Computed values

Hf<sub>4</sub>BN<sub>3</sub> in Pm-3m
functional: PBEsol
volume per atom: 11.9 Å³ per atom

Tl<sub>2</sub>Cu<sub>2</sub>AuBr<sub>6</sub> in P-1
functional: r²SCAN+rVV10
volume per atom: 27.2 Å³ per atom

TiMoPt<sub>2</sub> in Pmma
functional: r²SCAN
volume per atom: 15.2 Å³ per atom

NbCo2As3 in P-6m2, no spin
functional: r²SCAN+rVV10
volume per atom: 14.7 Å³ per atom

La<sub>5</sub>AgSe<sub>8</sub> in I-4
functional: r²SCAN+rVV10
volume per atom: 26.3 Å³ per atom

Mg8Pt2Cu in Immm
functional: r²SCAN
volume per atom: 18.2 Å³ per atom

Ru2CuZn in P4mm
functional: r²SCAN
volume per atom: 13.0 Å³ per atom

Mg<sub>6</sub>Zn<sub>3</sub>HgS<sub>2</sub>Te<sub>8</sub> in Cm, -1% biaxial strain in the (100) plane
functional: r²SCAN
volume per atom: 29.8 Å³ per atom

MnFe<sub>8</sub>Ni<sub>3</sub> in Pmmm, at 10 GPa
functional: SevenNet-l3i5 (machine-learned potential)
volume per atom: 10.9 Å³ per atom

Mn4Fe3Ni in I4/mmm
functional: MACE-MPA-0 (machine-learned potential)
volume per atom: 11.6 Å³ per atom

beta-KBiSe<sub>2</sub>
functional: r²SCAN+rVV10
volume per atom: 30.0 Å³ per atom
measured: volume = 30.22 Å³/atom (298 K, diffraction)

Tl3Pt2Ir3Te10 in C2/m
functional: r²SCAN
volume per atom: 30.3 Å³ per atom

YAgP<sub>2</sub>S<sub>6</sub> in P-31c
functional: HSE06+D3
volume per atom: 21.4 Å³ per atom

CdSnF6 in R-3
functional: r²SCAN
volume per atom: 15.0 Å³ per atom
measured: volume = 15.06 Å³/atom (diffraction)

Sr<sub>5</sub>Si<sub>2</sub>I<sub>2</sub> in Cmce
functional: r²SCAN+rVV10
volume per atom: 36.2 Å³ per atom

CaSiN<sub>2</sub> in Pna2<sub>1</sub>
functional: r²SCAN
volume per atom: 12.4 Å³ per atom
measured: CaSiN2 (Pbca): volume = 12.11 Å³/atom (150 K, diffraction)